Computed values

[PBE0] monoclinic HfO₂ (space group P2₁/c), Nᵢ-Nᵢ pair (remark: N_i–N_i(-6) can rearrange into a lower defect; N_i–N_i(-6) is lower with its parts further apart; the host may rearrange around N_i–N_i(-6); N_i–N_i(-6) may not be converged; N_i(-3) can rearrange into a lower defect; the host may rearrange around N_i(-3); N_i can rearrange into a lower defect): binding energy (positive if they attract) (N_i(-3) + N_i(-3) → N_i–N_i(-6)) = -1.38 eV
[GGA-PBEsol] kesterite Cu2ZnSiS4 (space group I-4): volume = 17.5 Å³ per atom [observed: Cu2ZnSiS4 (Pmn21): volume 18.26 Å³/atom (296 K, diffraction)]
[r²SCAN] LaThBiTe (space group P4/nmm): formation energy = -1.16 eV per atom
[r²SCAN] InGa₂Al₂P₅ (space group R3m): mean electron effective mass = 0.39 electron masses
[PBEsol+DMFT] L12-ordered CrPt₃, (110) in-plane biaxial strain of +3%: largest lasting moment of a d shell in the paramagnet = 3.583 μB, largest instantaneous moment of a d shell = 3.812 μB
[r²SCAN] BaGa₂O₄ (space group P6₃22): electrons per atom (filled shells, O 2p) = 5.1, band centre from the valence band top (filled shells, O 2p) = -1.46 eV
[r2SCAN+rVV10] C₇H₈CuIN₂O (space group P-1): elastic constant (C24) = 1.3 GPa, elastic constant (C25) = 2.0 GPa, elastic constant (C26) = -3.8 GPa, elastic constant (C34) = -1.5 GPa, elastic constant (C35) = -1.0 GPa, elastic constant (C36) = 1.9 GPa
[r2SCAN+rVV10] 1T-PtSe₂ (space group P-3m1): plasma frequency = 0.95 eV, rms Fermi velocity = 3.25 ×10⁵ m/s, resistivity times mean free path = 187 ×10⁻¹⁶ Ω m², lowest plasma frequency = 0.88 eV, highest plasma frequency = 1.06 eV, resistivity times mean free path along best axis = 152 ×10⁻¹⁶ Ω m² [observed: plasma energy 1.09 eV (in the basal plane, 10 K, Drude-Lorentz fit to infrared conductivity)]
[r2SCAN+U and HSE06] MgCr2O6 (space group Amm2) (remark: signs depend on the cell's orientation): piezoelectric strain coefficient (d15) = -7.4 pC/N, piezoelectric strain coefficient (d24) = -12.3 pC/N, piezoelectric strain coefficient (d31) = 0.0 pC/N, piezoelectric strain coefficient (d32) = -3.4 pC/N, piezoelectric strain coefficient (d33) = 5.9 pC/N
[r²SCAN] Ni₃CuGa₂ (space group P-3m1): mean Bader charge (Ni) = -0.25 e, mean Bader charge (Cu) = 0.02 e, mean Bader charge (Ga) = 0.36 e
[r²SCAN] Ir₂O₅ (space group C2/c): elastic constant (C11) = 433 GPa, elastic constant (C12) = 121 GPa, elastic constant (C13) = 80.5 GPa, elastic constant (C22) = 274 GPa, elastic constant (C23) = 166 GPa, elastic constant (C33) = 292 GPa
[r²SCAN] Ta₂MnPt₉ (space group P4/mmm): field gradient's asymmetry (Ta) = 0.08, field gradient Vzz (Mn) = 1.38 ×10²¹ V/m², field gradient's asymmetry (Mn) = 0.01
[r2SCAN+rVV10] SrS2O6 (space group R3): energy above hull = 138 meV/atom, cohesive energy = 4.68 eV/atom, density = 2.50 g/cm³
[HSE06 + spin-orbit coupling] SrZn2WN4 (space group I-42m), electrons: Seebeck coefficient at 900 K (doping 1e+18 per cm³) = -663 μV/K, Seebeck coefficient at 900 K (doping 1e+19 per cm³) = -466 μV/K, Seebeck coefficient at 900 K (doping 1e+20 per cm³) = -275 μV/K, Seebeck coefficient at 900 K (doping 1e+21 per cm³) = -114 μV/K
[r²SCAN] Ba₂Nb₂O₇ (010) (space group Cmc2₁), terminated by O over BaO: tensile surface stress averaged over directions = 0.7 N/m
[r²SCAN] SrMgIn₁₁ (space group C2/m): absorption of a small sphere in water (400 to 700 nm) = 5.9 μm²/μm³, absorption of a small sphere in water (700 to 1350 nm) = 1.6 μm²/μm³